DFT results

r²SCAN+rVV10 gives C₄H₁₀BaN₈O₆ (space group P1̄) an elastic stiffness constant C45 of -4.5 GPa, an elastic stiffness constant C46 of 0.1 GPa and an elastic stiffness constant C56 of -0.9 GPa.

DFT (r2SCAN) predicts that CaLaC₄ (space group C2/m) has a T_vis of a 10 nm film of 95 %, a width of the energy range where the principal components of Re ε differ in sign of 0.10 eV and an average interband ε₂ between 800 and 2500 nm of 6.5.

In the lab, Si3N4 (P31c) shows a formation enthalpy of -828.7 kJ/mol (powder, 298.15 K, fluorine combustion calorimetry). DFT (r2SCAN) gives α-Si3N4 (space group P31c) a formation energy from the elements of -1.28 eV per atom.

r²SCAN+rVV10 predicts that KZn₂Br₅ (space group P2₁/m) has a calculated minimum vertical gap between the valence and conduction bands of 3.72 eV.

r²SCAN+rVV10 predicts that VIr₃(100) (Pm3̄m) on top of antimony trisulfide (100) (Pnma) (remark: this method failed a lab check: work of separation) has a work of separation of 3.32 J/m².

DFT (r2SCAN) predicts that Sc₅MgSi (space group P1̄) (remark: the magnetic order is undecided) has a max. atomic moment of 0.47 μ_B, a spontaneous magnetization of 0.00 T, an unsigned degree of spin polarisation at EF of 0.00 % and a FM stabilisation energy against the most favourable competing order of -4 meV per magnetic atom.

r²SCAN+rVV10 gives amorphous Si₀.₅₀₅N₀.₄₉₅:H (5 at.% H, 2.860 g/cm3) (remark: a learned potential made the glass) a harmonic vibrational heat capacity per unit mass at 500 K of 0.966 J/(g K) and a harmonic vibrational heat capacity per unit mass at 600 K of 1.03 J/(g K).

r²SCAN+rVV10 gives barium hydride iodide (space group P4/nmm) a formation energy from the elements of -1.47 eV per atom.

rev-vdW-DF2 gives CaLa2SiN (space group P4/mmm) (remark: doubtful: it includes the strain energy of another functional's geometry) a formation energy from the elements of -0.87 eV per atom.

r²SCAN+rVV10 gives BaIn₃Bi (space group I4mm) a reflectance trough wavelength of 470 nm and a reflectivity at the dip of 58 %.

the RPA on the bulk modulus (on r²SCAN's orbitals) predicts that tungsten hemiboride (space group I4/mcm) has a B_RPA of 343 GPa.

r²SCAN with HSE06 band edges predicts that Al on Hf's site in Hf2N2S (space group P-3m1) has an acceptor ionization energy (1−/0) of 0.01 eV and a (1−/0) acceptor level below the conduction band of 1.75 eV.

DFT (r2SCAN) predicts that a (110)-oriented surface of half-Heusler lithium zinc phosphide has a surface ionization energy of 4.17 eV.

r²SCAN+rVV10 gives Tb2TeSe2 (space group Immm) an electron band mass of 0.39 m_e.

DFT (r2SCAN) gives a (001)-oriented surface of Sc₈As₄S₃ (space group C2/m) (terminated by Sc₄AsS₃ over Sc₄As₃) a work function of 3.07 eV.

DFT (r2SCAN) gives lithium tetramolybdate (space group P1̄) an effective mass of holes at 15° to the a-axis of 3.1 m_e and a hole effective mass at 17° from the normal to the ac plane of 3.6 m_e.

DFT (LDA) predicts that MgCd₃Se₄ (space group P4̄3m) has an electron band mass of 0.08 m_e.

DFT (r2SCAN) gives CaCu₂Si₈O₂₀ (space group P4̄2₁c) a hole eff. mass (ab plane) of 17 m_e and a mh* (∥ c) of 17 m_e.

DFT (r2SCAN) predicts that Sr₃MoO₆ (space group C2/m) (at 10 GPa) has an optical absorption threshold at 10 per micron of 3.287 eV, an optical reflectivity at a wavelength of 589 nm of 16.24 %, an optical constant n at 589 nm of 2.350, an imaginary refractive index (589 nm) of 0.000, an optical constant n at 193 nm of 1.807 and an imaginary refractive index (193 nm) of 0.090.

r²SCAN+U+rVV10 and HSE06 predicts that thallium manganese trichloride (space group Pnma) has an εs of 12.1.

DFT (r2SCAN) gives Fe₃Ni₁₂Si (space group P4/mmm) a calculated band gap of 0.00 eV.

DFT (r2SCAN) predicts that YNbSe₄ (space group C2/c) (+0.75% biaxial strain in the (100) plane) has a unit-cell edge length a of 8.153 angstrom, a lattice parameter b of 14.26 angstrom, a c-axis lattice parameter of 6.487 angstrom, a D_calc of 5.483 g/cm³, an average nearest-neighbor distance ⟨dNN⟩ of 2.580 angstrom and a shortest Se–neighbor distance in the first coordination shell of 2.446 angstrom.

DFT (r2SCAN) gives CaGa2O(BO3)2 (space group R32) an energy separation between the two highest valence bands of 0.00 eV.

DFT (r2SCAN) gives ZrCoSi (space group P4/nmm) a modulus of hydrostatic compression of 148 GPa.

DFT (r2SCAN) predicts that Y₃MnNi₈ (space group R3m) has a mean atomic volume of 14.3 Å³/atom.

DFT (r2SCAN) gives chalcopyrite-type BeSiP₂ a temperature coefficient of the conduction band edge at room temperature (fixed lattice) of -0.12 meV/K, a CBM ZPR (fixed lattice) of -47 meV and a phonon-induced CBM shift at room temperature in a fixed cell of -66 meV.

a learned potential gives amorphous Si₃₅.₃Y₂.₃O₃₉.₃N₂₃.₁ a mass density ρm of 2.789 g/cm³, a number density of atoms of 78.319 atoms/nm³ and a mean coordination number (CN) of cations of 4.119.

r²SCAN+rVV10 with HSE06 band edges predicts that Ca-site La (La_Ca) in anti-K2NiF4-type Ca₄Bi₂O (site 4e at 0 0 0.16) has a (0/1+) donor level above the valence band of 1.42 eV and a donor ionization energy (0/1+) of 0.01 eV.

PET-MAD-S 1.6 (machine-learned potential) predicts that Ra₂Be₄As₃P (space group Amm2) has a G_Hill of 36.81 GPa, an isotropic Young's modulus in the Voigt–Reuss–Hill (VRH) scheme of 90.66 GPa, a highest Γ-point phonon frequency of the simulation cell of 531.0 cm-1, a RaBe₂P₂–RaBe₂As₂ mixing energy (I4/mmm endmembers as reference) of -1.508 meV/atom, a ν (Hill average) of 0.231 and a polycrystalline longitudinal sound velocity of 4.185 km/s.

r²SCAN + spin-orbit coupling gives Fe₄Ge (space group P1̄) a magnetocrystalline anisotropy constant of 0.65 MJ/m³, an E_MCA of 0.062 meV per magnetic atom, an anisotropy field Ba of 0.82 T, a dimensionless magnetic hardness (κ) of 0.46, a theoretical limit of the magnetic energy product (BH)_max of 766 kJ/m³ and a net spin magnetization of 1.99 T.

r²SCAN+rVV10 gives PbGe3Te4 (space group R3m) a D_calc of 6.46 g/cm³, an E_hull (compound itself excluded from the hull) of 61 meV/atom and a cohesive energy of 3.28 eV per atom.

r²SCAN and PBEsol+U gives hocartite (Ag₂FeSnS₄) (remark: signs depend on the cell's orientation) a piezoelectric coefficient e14 of 0.19 C/m2 and a piezoelectric coefficient e36 of 0.20 C/m2.